Sr2CuZn [R3m] (+3.6% uniaxial strain along [11-20], other dimensions held) was studied in PET-MAD-S 1.6 (machine-learned potential), where its lowest optical phonon at the zone centre (negative if imaginary) equals 73.16 cm⁻¹. Within CHGNet 0.3.0 (machine-learned potential), dimanganese boride [I4/mcm] (same cell size and shape as Co2B) is found to have a lowest optical phonon at the zone centre (negative if imaginary) of -382.5 cm⁻¹. Sc3CoIn2 [P4/mmm] (-2.4% biaxial strain in the (110) plane) was studied in r2SCAN, where its lowest optical phonon at the zone centre (negative if imaginary) equals 78.92 cm⁻¹. Cs2Na3LiAsP [Pm] was studied in r2SCAN, where its lowest optical phonon at the zone centre (negative if imaginary) equals 35.87 cm⁻¹. Within r2SCAN, scandium disilicide [P2_1/m] (same cell size and shape as TiSi2) is found to have a lowest optical phonon at the zone centre (negative if imaginary) of 202.9 cm⁻¹. Within PBEsol, Ba2MgIn3 [Cm] (at p = 1.5 GPa) is found to have a lowest optical phonon at the zone centre (negative if imaginary) of 60.98 cm⁻¹. Within HSE06, K3ClBr2 [P-3m1] is found to have a lowest optical phonon at the zone centre (negative if imaginary) of 53.81 cm⁻¹. GaAlP2 [R3m] (biaxially strained by +0.75% in the (0001) plane) was studied in N12, where its lowest optical phonon at the zone centre (negative if imaginary) equals 98.16 cm⁻¹. Within PBEsol, ScIn2AlN4 [R-3m] (at p = 8 GPa) is found to have a lowest optical phonon at the zone centre (negative if imaginary) of 101.0 cm⁻¹, a mean lattice thermal conductivity at 300 K of 10.86 W/(m K), a lattice thermal conductivity across the c axis at 300 K of 11.81 W/(m K), a lattice thermal conductivity along the c axis at 300 K of 8.956 W/(m K) and a mean lattice thermal conductivity at 300 K with a single isotope of each element of 10.87 W/(m K). ZnReO3 [R-3] (same cell size and shape as ZnMnO3) was studied in SevenNet-0 (machine-learned potential), where its lowest optical phonon at the zone centre (negative if imaginary) equals -140.5 cm⁻¹. Within r2SCAN, MgCu4Sn [F-43m] (biaxially strained by +2% in the (001) plane) is found to have a lowest optical phonon at the zone centre (negative if imaginary) of 72.77 cm⁻¹. VFeSb [F-43m] (+0.5% uniaxial strain along [001]) was studied in PBEsol, where its lowest optical phonon at the zone centre (negative if imaginary) equals 217.1 cm⁻¹, its mean lattice thermal conductivity at 300 K equals 23.16 W/(m K), its lattice thermal conductivity across the c axis at 300 K equals 23.12 W/(m K), its lattice thermal conductivity along the c axis at 300 K equals 23.25 W/(m K) and its mean lattice thermal conductivity at 300 K with a single isotope of each element equals 23.38 W/(m K). Experiment gives unstrained VFeSb (F-43m) a thermal conductivity of 13 W/(m K) (300 K). Experiment gives unstrained VFeSb (half-Heusler, F-43m) a thermal conductivity of 13 W/(m K) (298 K).